First-principles data

compound; space group; theory; B (HSE06) [GPa]; elastic shear modulus μ at the HSE06 level [GPa]; Young's modulus calculated with HSE06 [GPa]; experiment
rhombohedral Cd2AlAsS2; #160; DFT-HSE06; 64; 25; 67; -
monoclinic B8O3S6; #5; HSE06+D3; 44; 31; 76; -
orthorhombic strontium indium oxide; #62; DFT-HSE06; 146; 71; 184; -
hexagonal Si8C8H3; #173; DFT-HSE06; 152; 126; 297; -
Ba4Sr2Ir3Ta3O18; P-3m1; DFT-HSE06; 194; 96; 247; -
oP10-chromium tetraboride; -; DFT-HSE06; 301; 296; 668; bulk modulus = 230 GPa (powder, high-pressure X-ray diffraction)